DFT results

compound  space group  case  functional  remark  result  experiment
Sc$_{2}$MgZr$_{5}$  Amm2, No. 38  -  r2SCAN meta-GGA  -  volume scaling exponent of the magnetic moment 4.19; hydrostatic bulk modulus 75.8 GPa  -
TaNb$_{2}$Co$_{2}$Mo  Cmmm, No. 65  -  HSE06 hybrid DFT  -  lowest ω$_{opt}$(Γ) (< 0 if imaginary) 67.25 1/cm  -
Mg$_{2}$Pt  I4/mcm, No. 140  -  r2SCAN meta-GGA  -  u$_{rms}$ of Mg along c at 298 K 0.100 angstrom; root-mean-square displacement of magnesium perpendicular to the c axis at 298 K 0.104 angstrom; u$_{rms}$ of Pt along c at 298 K 0.076 angstrom; root-mean-square displacement of platinum perpendicular to the c axis at 298 K 0.085 angstrom  -
Fe$_{3}$InSn$_{2}$  P6/mmm, No. 191  -  r2SCAN meta-GGA  -  compression modulus 98 GPa  -
Ag$_{2}$GaAlSe$_{4}$  I-4, No. 82  at 300 K  r2SCAN+rVV10  -  a-axis phonon thermal conductivity κ$_{ph}$ 0.69 W/(m·K); κ$_{lat}$ (b axis) 0.69 W/(m·K); κ$_{lat}$ (c axis) 0.56 W/(m·K)  -
ZnInAl  P4/nmm, No. 129  -  PET-OMAD-S (machine-learned potential)  -  average volume per atom 19.0 A^3/atom  -
SrCuSF  P4/nmm, No. 129  fluorine-site vacancy, in the growth that favours it most  r2SCAN with HSE06 band edges  -  formation energy (charge +1, Fermi level at VBM) 0.48 eV; formation energy (charge 0, Fermi level at VBM) 2.51 eV; formation energy (charge -1, Fermi level at VBM) 5.87 eV  -
InS(010)/KPrTe$_{2}$(0001) heterojunction  -  -  r2SCAN+rVV10 with HSE06 band edges  4f levels left out  valence band offset (InS relative to KPrTe$_{2}$) -2.14 eV; conduction band offset (InS relative to KPrTe$_{2}$) -1.85 eV  -
Ti4GeN3  P63/mmc  -  r2SCAN+DMFT at 600 K  -  share of the density of states projected onto magnetic ions at the poorer gap edge in dynamical mean-field theory (0 if there is no gap or a wide band sets it) 0.00 %  -
boron subarsenide  R-3m, No. 166  -  DD-r2SCANH with spin-orbit coupling  -  calculated energy band gap 3.57 eV  band gap 3.2 eV
CsPbCl$_{3}$(110) covered by KBr(110)  -  -  r2SCAN+rVV10  -  work of separation 0.332 J/m2; minimum interfacial distance 3.05 angstrom; interface dipole (ID) -0.541 eV  -
LaFeSi$_{2}$  Cmcm, No. 63  -  r2SCAN meta-GGA  -  average volume per atom 18.6 A^3/atom  -
CuC$_{4}$N$_{10}$H$_{10}$Cl$_{2}$  P-1, No. 2  -  r2SCAN+rVV10 shifted to the HSE06 gap  -  long-wavelength limit of the optical refractive index n$_{∞}$ 1.73; electronic part of the relative permittivity (ε$_{el}$) 3.00; refractive index at 589 nm 1.76; zero-frequency electronic birefringence Δn(0) 0.217; double refraction for 589 nm light 0.227; ν$_{d}$ 35  -
C$_{20}$H$_{16}$Cl$_{4}$  P-1, No. 2  -  r2SCAN+rVV10  -  average volume per atom 10.0 A^3/atom  -
Ag$_{3}$CuS$_{2}$  R-3m, No. 166  -  r2SCAN+rVV10 shifted to the HSE06 gap  -  ordinary refractive index at 589 nm 2.52; n$_{c}$(589 nm) 2.58  -
Sb$_{2}$S$_{3}$(100) covered by Bi$_{2}$Al$_{4}$O$_{9}$(010)  -  -  r2SCAN+rVV10  -  work of separation 0.183 J/m2; minimum interfacial distance 2.35 angstrom; interface dipole (ID) -0.822 eV  -
double perovskite NaBa$_{2}$ReO$_{6}$  -  (111) face, top layer a half-occupied layer of Na, then Ba  r2SCAN meta-GGA  -  outward shift δz of outer Na atoms with respect to mid-slab -0.11 angstrom  -
Y$_{2}$CuAu  Fm-3m, No. 225  on the lattice of Y2CuGa  PET-OMat-S (machine-learned potential)  -  lowest ω$_{opt}$(Γ) (< 0 if imaginary) 57.57 1/cm  -
Ba$_{3}$BiAs  Cmmm, No. 65  -  r2SCAN+rVV10  -  ε″ (interband, 3 eV) 9.3; ε″ (interband, 5 eV) 6.6  -
C30H44P2PtS2  P-1  -  r2SCAN+rVV10  -  occupied H 1s band center relative to the valence band maximum -5.94 eV; occupation n_3p per S atom 4.1; occupied S 3p band center relative to the valence band maximum -3.64 eV  -
Ba$_{4}$In$_{2}$Te$_{2}$S$_{5}$  P4/mbm, No. 127  -  r2SCAN+rVV10  -  valence-band separation E$_{v1}$ − E$_{v2}$ 0.00 eV  -
CdSn4Te5  I4/mmm  (001) surface, 15.5 Å film  HSE06 hybrid DFT  -  calculated energy band gap 0.00 eV  -
C$_{10}$H$_{14}$Cl$_{2}$MnN$_{2}$O$_{2}$  P-1, No. 2  -  r2SCAN+rVV10  -  average volume per atom 10.0 A^3/atom  volume 10.40 Å³/atom (150 K, diffraction)
Rh$_{2}$OS$_{2}$  Pbcn, No. 60  -  r2SCAN+rVV10  -  ΔE$_{f}$ -0.74 eV per atom  -
BaMg$_{6}$Zn$_{2}$  P4/mmm, No. 123  -  r2SCAN meta-GGA  -  CIE 1976 lightness 89; a* value 0.00; yellowness (b*) -6; CIELAB chroma C* 6  -
β-GeS2  P21/c  holes  HSE06 hybrid DFT  -  Seebeck coefficient (1e+18 cm⁻³ doping, 300 K) 620 μV K⁻¹; Seebeck coefficient (1e+19 cm⁻³ doping, 300 K) 422 μV K⁻¹; Seebeck coefficient (1e+20 cm⁻³ doping, 300 K) 228 μV K⁻¹  -
Mn2AgZn9  P4/mmm  -  r2SCAN meta-GGA  -  ΔE$_{f}$ -0.07 eV per atom  -
Mg$_{4}$SnB$_{2}$  I4/mmm, No. 139  -  r2SCAN meta-GGA  -  total magnetic moment per atom 0.00 μ_B/atom  -
PoGa$_{2}$S$_{4}$  I4/m, No. 87  -  r2SCAN+D3(BJ)  -  lowest ω$_{opt}$(Γ) (< 0 if imaginary) 97.59 1/cm; average electronic part of the relative permittivity 6.898; isotropically averaged refractive index n(λ → ∞) 2.626; birefringence (n$_{e}$ − n$_{o}$) -0.346  -
ScNiPd  C2/m  -  r2SCAN meta-GGA  -  absorption cross section per unit volume of a small sphere in water from 400 to 700 nm 14 μm²/μm³; absorption cross section per unit volume of a small sphere in water from 700 to 1350 nm 4.9 μm²/μm³  -
barium fluorapatite (Ba$_{5}$(PO$_{4}$)$_{3}$F)  -  -  r2SCAN meta-GGA  -  occupation n_2p per F atom 5.8; occupied F 2p band center relative to the valence band maximum -2.51 eV  -
Cs$_{4}$CdZnSi$_{2}$  C2/m, No. 12  -  MACE-MPA-0 (machine-learned potential)  without LO-TO splitting  highest optical phonon frequency at Γ 301 1/cm  -